Simulation summary

4H-Ag (P63/mmc), started as P63/mmc by PBE => density of states within about 0.2 eV of the Fermi level 0.283 states/eV per atom
TaW, (010) film, about 9 Å thick ({110} on the underlying cubic axes), with Al for the outermost Ta by PBE => density of states within about 0.2 eV of the Fermi level 0.821 states/eV per atom
NiBi2Te4, free-standing 2D crystal by PBEsol => density of states within about 0.2 eV of the Fermi level 0.699 states/eV per atom
alpha-Ta, (001)-plane biaxial strain: +3%, cell clamped out of plane by PBEsol => density of states within about 0.2 eV of the Fermi level 1.400 states/eV per atom, mean Fermi velocity 5.662 10⁵ m/s, Drude plasma energy (mean over directions) 8.492 eV, Drude plasma energy (in the basal plane) 8.379 eV, Drude plasma energy (along c) 8.715 eV, resistivity times mean free path, ρλ (mean over directions) 4.385 10⁻¹⁶ Ω m² [experimental value: unstrained Ta (Im-3m): plasma energy = 7.2 eV (295 K, Drude fit), plasma energy = 6.2 eV]
SnCu2Sb (P-6m2) by LDA (VWN) => density of states within about 0.2 eV of the Fermi level 0.385 states/eV per atom, mean Fermi velocity 8.451 10⁵ m/s
NiTe (P63/mmc), on the lattice of PdTe by PBEsol => density of states within about 0.2 eV of the Fermi level 0.749 states/eV per atom, mean Fermi velocity 4.224 10⁵ m/s, shear modulus (Hill average) 13.35 GPa, Young's modulus (Hill average) 36.42 GPa, elastic constant C11 75.16 GPa, elastic constant C12 47.32 GPa
Ag3Rh (P-6m2), cell parameters taken from Ru3Rh by PBEsol => density of states within about 0.2 eV of the Fermi level 0.675 states/eV per atom, mean Fermi velocity 4.644 10⁵ m/s
ordered Nb0.5Ta0.5C (P4/nmm) by PBEsol => density of states within about 0.2 eV of the Fermi level 0.342 states/eV per atom, shear modulus (Hill average) 218.0 GPa, Young's modulus (Hill average) 536.9 GPa, elastic constant C11 610.9 GPa, elastic constant C12 268.9 GPa, elastic constant C13 123.5 GPa
Al (Fm-3m), +1% biaxial strain in the (110) plane by PBEsol => density of states within about 0.2 eV of the Fermi level 0.406 states/eV per atom, mean Fermi velocity 14.40 10⁵ m/s, Drude plasma energy (mean over directions) 12.40 eV, resistivity times mean free path, ρλ (mean over directions) 5.065 10⁻¹⁶ Ω m² [experimental value: unstrained Al (Fm-3m): plasma energy = 15.2 eV (from fit of measured dielectric function to free-electron model, optical), product of resistivity and mean free path = 7.6 10⁻¹⁶ Ω m² (single crystal, by Fuchs' model, residual resistivity against thickness)]
Nb3ZrN4 (Pm-3m) by PBE (remark: doubtful) => density of states within about 0.2 eV of the Fermi level 0.486 states/eV per atom
hexagonal ReB2 (P63/mmc) by vdW-DF-C09 => density of states within about 0.2 eV of the Fermi level 0.211 states/eV per atom
ZrVC (R3m) by r2SCAN => density of states within about 0.2 eV of the Fermi level 0.790 states/eV per atom, mean Fermi velocity 3.215 10⁵ m/s
Ti (Fm-3m), P = 8 GPa by LDA => density of states within about 0.2 eV of the Fermi level 1.538 states/eV per atom, mean Fermi velocity 3.890 10⁵ m/s, Drude plasma energy (mean over directions) 6.555 eV, resistivity times mean free path, ρλ (mean over directions) 4.828 10⁻¹⁶ Ω m² [experimental value: Ti (P63/mmc) at ambient pressure: plasma energy = 2.52 eV (Drude fit by eye to infrared optical constants)]
L12 TaCo3 (Pm-3m) by PBEsol => density of states within about 0.2 eV of the Fermi level 0.968 states/eV per atom, mean Fermi velocity 2.576 10⁵ m/s, shear modulus (Hill average) 152.4 GPa, Young's modulus (Hill average) 385.7 GPa, elastic constant C11 420.0 GPa, elastic constant C12 200.8 GPa
HfNbCN (P3m1) by PBEsol => density of states within about 0.2 eV of the Fermi level 0.175 states/eV per atom, mean Fermi velocity 4.809 10⁵ m/s, shear modulus (Hill average) 165.4 GPa, Young's modulus (Hill average) 417.1 GPa, elastic constant C11 550.7 GPa, elastic constant C12 172.0 GPa
ZrTaGe2 (P4/mmm) by r2SCAN => density of states within about 0.2 eV of the Fermi level 0.497 states/eV per atom, mean Fermi velocity 4.896 10⁵ m/s, shear modulus (Hill average) 66.55 GPa, Young's modulus (Hill average) 171.9 GPa, elastic constant C11 220.9 GPa, elastic constant C12 145.5 GPa
rutile-type IrO2, +1.2% biaxial strain parallel to (001) by BLYP => density of states within about 0.2 eV of the Fermi level 0.577 states/eV per atom, energy relative to the unstrained cell 3.738 meV/atom, mean in-plane stress, positive in tension 4.645 GPa
TiMo (P21/m) by r2SCAN => density of states within about 0.2 eV of the Fermi level 1.056 states/eV per atom, mean Fermi velocity 3.456 10⁵ m/s, Drude plasma energy (mean over directions) 5.127 eV, resistivity times mean free path, ρλ (mean over directions) 8.068 10⁻¹⁶ Ω m²
B2 RuAl by PW91 => density of states within about 0.2 eV of the Fermi level 0.775 states/eV per atom, mean Fermi velocity 5.662 10⁵ m/s
NbW2CN2 (C2) by LDA => density of states within about 0.2 eV of the Fermi level 0.296 states/eV per atom
NbTa2 (P-3m1) by PBEsol => density of states within about 0.2 eV of the Fermi level 1.296 states/eV per atom, mean Fermi velocity 3.913 10⁵ m/s, shear modulus (Hill average) 61.87 GPa, Young's modulus (Hill average) 168.2 GPa, elastic constant C11 278.3 GPa, elastic constant C12 158.2 GPa
MoTaW2 (P4/mmm) by r2SCAN => density of states within about 0.2 eV of the Fermi level 0.352 states/eV per atom, mean Fermi velocity 8.050 10⁵ m/s, shear modulus (Hill average) 124.4 GPa, Young's modulus (Hill average) 324.9 GPa, elastic constant C11 437.1 GPa, elastic constant C12 223.7 GPa
HfZrTiN3 (P3m1), -0.5% [0001] uniaxial strain by LAK => density of states within about 0.2 eV of the Fermi level 0.342 states/eV per atom
TiVSi4(010) (Amm2), 6.9 Å thick by PBE => density of states within about 0.2 eV of the Fermi level 0.539 states/eV per atom